Within r2SCAN, α-Hf2O(PO4)2 (C2/m) is found to have a frequency-pressure slope of the highest phonon mode of 6.8 cm-1/GPa, a Grüneisen parameter of the highest-frequency mode of 0.42, a minimum Grüneisen coefficient of vibrational modes with wavenumbers of at least 50 cm-1 of -4.1 and an incompressibility of 71 GPa.
Within r2SCAN+rVV10, ordered Hg0.25Cd0.75Te (P-43m, cubic) is found to have a frequency-pressure slope of the highest phonon mode of 7.2 cm-1/GPa, a Grüneisen parameter of the highest-frequency mode of 2.00, a minimum Grüneisen coefficient of vibrational modes with wavenumbers of at least 50 cm-1 of 1.4 and an incompressibility of 43 GPa.
Cs2MgH4 (I4/mmm, tetragonal) was studied in r2SCAN, where its frequency-pressure slope of the highest phonon mode equals 41.4 cm-1/GPa, its Grüneisen parameter of the highest-frequency mode equals 0.66, its minimum Grüneisen coefficient of vibrational modes with wavenumbers of at least 50 cm-1 equals 0.21 and its incompressibility equals 17 GPa.
Within r2SCAN, Ag2HfTeO6 (R3, rhombohedral) is found to have a frequency-pressure slope of the highest phonon mode of 3.0 cm-1/GPa, a Grüneisen parameter of the highest-frequency mode of 0.38, a minimum Grüneisen coefficient of vibrational modes with wavenumbers of at least 50 cm-1 of 0.18 and an incompressibility of 87 GPa.
CeCr2Al20 (Fd-3m, cubic) was studied in r2SCAN, where its frequency-pressure slope of the highest phonon mode equals 6.9 cm-1/GPa, its Grüneisen parameter of the highest-frequency mode equals 1.54, its minimum Grüneisen coefficient of vibrational modes with wavenumbers of at least 50 cm-1 equals 0.5 and its incompressibility equals 94 GPa.
Within r2SCAN+U, AlMoO(PO4)2 (P4/ncc, tetragonal) is found to have a frequency-pressure slope of the highest phonon mode of -4.7 cm-1/GPa, a Grüneisen parameter of the highest-frequency mode of -0.12 and an incompressibility of 32 GPa.
Within r2SCAN, D022 VPt3 (I4/mmm, tetragonal) is found to have a frequency-pressure slope of the highest phonon mode of 2.2 cm-1/GPa, a Grüneisen parameter of the highest-frequency mode of 3.01, a minimum Grüneisen coefficient of vibrational modes with wavenumbers of at least 50 cm-1 of 2.36 and an incompressibility of 254 GPa.
Within r2SCAN+rVV10, CaPO3F·2H2O (P-1, triclinic) is found to have a frequency-pressure slope of the highest phonon mode of -17.9 cm-1/GPa, a Grüneisen parameter of the highest-frequency mode of -0.21 and an incompressibility of 44 GPa.
Sr2Hf3S8 (C2/m, monoclinic) was studied in r2SCAN+rVV10, where its frequency-pressure slope of the highest phonon mode equals 5.5 cm-1/GPa, its Grüneisen parameter of the highest-frequency mode equals 0.88, its minimum Grüneisen coefficient of vibrational modes with wavenumbers of at least 50 cm-1 equals 0.1 and its incompressibility equals 58 GPa.
Within r2SCAN+rVV10, Ba3GeO (Imma, orthorhombic) is found to have a frequency-pressure slope of the highest phonon mode of 11.7 cm-1/GPa, a Grüneisen parameter of the highest-frequency mode of 1.59, a minimum Grüneisen coefficient of vibrational modes with wavenumbers of at least 50 cm-1 of -0.1 and an incompressibility of 43 GPa.
Within r2SCAN, LaIrP (I41md, tetragonal) is found to have a frequency-pressure slope of the highest phonon mode of 4.4 cm-1/GPa, a Grüneisen parameter of the highest-frequency mode of 1.82, a minimum Grüneisen coefficient of vibrational modes with wavenumbers of at least 50 cm-1 of 0.83 and an incompressibility of 137 GPa.
MnPd4 (I4/m, tetragonal) was studied in r2SCAN, where its frequency-pressure slope of the highest phonon mode equals 3.0 cm-1/GPa, its Grüneisen parameter of the highest-frequency mode equals 2.52, its minimum Grüneisen coefficient of vibrational modes with wavenumbers of at least 50 cm-1 equals 2.2 and its incompressibility equals 165 GPa.
Within r2SCAN, NdMg12 (I4/mmm, tetragonal) is found to have a frequency-pressure slope of the highest phonon mode of 11.3 cm-1/GPa, a Grüneisen parameter of the highest-frequency mode of 1.36, a minimum Grüneisen coefficient of vibrational modes with wavenumbers of at least 50 cm-1 of 1.0 and an incompressibility of 41 GPa.
Mg3WN4 (Pmn21, orthorhombic) was studied in r2SCAN, where its frequency-pressure slope of the highest phonon mode equals 4.0 cm-1/GPa, its Grüneisen parameter of the highest-frequency mode equals 0.56, its minimum Grüneisen coefficient of vibrational modes with wavenumbers of at least 50 cm-1 equals -0.3 and its incompressibility equals 128 GPa.
Within r2SCAN, R-niobium pentoxide (C2/m, monoclinic) is found to have a frequency-pressure slope of the highest phonon mode of 5.8 cm-1/GPa, a Grüneisen parameter of the highest-frequency mode of 1.10, a minimum Grüneisen coefficient of vibrational modes with wavenumbers of at least 50 cm-1 of -5.1 and an incompressibility of 155 GPa.
Within r2SCAN, La4O4Se3 (Amm2, orthorhombic) is found to have a frequency-pressure slope of the highest phonon mode of 5.7 cm-1/GPa, a Grüneisen parameter of the highest-frequency mode of 0.97, a minimum Grüneisen coefficient of vibrational modes with wavenumbers of at least 50 cm-1 of 0.2 and an incompressibility of 80 GPa.
Ta10Ga6N (P-31m, trigonal) was studied in r2SCAN, where its frequency-pressure slope of the highest phonon mode equals 3.4 cm-1/GPa, its Grüneisen parameter of the highest-frequency mode equals 1.46, its minimum Grüneisen coefficient of vibrational modes with wavenumbers of at least 50 cm-1 equals 1.46 and its incompressibility equals 208 GPa.
half-Heusler ErAuPb was studied in r2SCAN, where its frequency-pressure slope of the highest phonon mode equals 3.0 cm-1/GPa, its Grüneisen parameter of the highest-frequency mode equals 2.10, its minimum Grüneisen coefficient of vibrational modes with wavenumbers of at least 50 cm-1 equals 1.9 and its incompressibility equals 84 GPa.
Within r2SCAN, BaAu2Sn2 (P4/nmm) is found to have a frequency-pressure slope of the highest phonon mode of 6.2 cm-1/GPa, a Grüneisen parameter of the highest-frequency mode of 2.70, a minimum Grüneisen coefficient of vibrational modes with wavenumbers of at least 50 cm-1 of 2.0 and an incompressibility of 64 GPa.
Sb2O3 (antimony trioxide) (Pccn, orthorhombic) was studied in r2SCAN, where its frequency-pressure slope of the highest phonon mode equals -6.5 cm-1/GPa, its Grüneisen parameter of the highest-frequency mode equals -0.20, its minimum Grüneisen coefficient of vibrational modes with wavenumbers of at least 50 cm-1 equals -1.2 and its incompressibility equals 22 GPa. Experiment gives it a bulk modulus of 27 GPa (powder, high-pressure X-ray diffraction).
Sr2As (I4/mmm, tetragonal) was studied in r2SCAN+rVV10, where its frequency-pressure slope of the highest phonon mode equals 5.2 cm-1/GPa, its Grüneisen parameter of the highest-frequency mode equals 1.10, its minimum Grüneisen coefficient of vibrational modes with wavenumbers of at least 50 cm-1 equals 0.3 and its incompressibility equals 33 GPa.
MgRuSn4 (I4/mcm, tetragonal) was studied in r2SCAN, where its frequency-pressure slope of the highest phonon mode equals 6.1 cm-1/GPa, its Grüneisen parameter of the highest-frequency mode equals 1.81, its minimum Grüneisen coefficient of vibrational modes with wavenumbers of at least 50 cm-1 equals 1.1 and its incompressibility equals 84 GPa.
MoNiP8 (P-31c, trigonal) was studied in r2SCAN, where its frequency-pressure slope of the highest phonon mode equals 3.3 cm-1/GPa, its Grüneisen parameter of the highest-frequency mode equals 1.06, its minimum Grüneisen coefficient of vibrational modes with wavenumbers of at least 50 cm-1 equals 0.4 and its incompressibility equals 146 GPa.
Within r2SCAN, BaMg2O3 (Immm) is found to have a frequency-pressure slope of the highest phonon mode of 5.7 cm-1/GPa, a Grüneisen parameter of the highest-frequency mode of 1.27, a minimum Grüneisen coefficient of vibrational modes with wavenumbers of at least 50 cm-1 of 0.61 and an incompressibility of 116 GPa.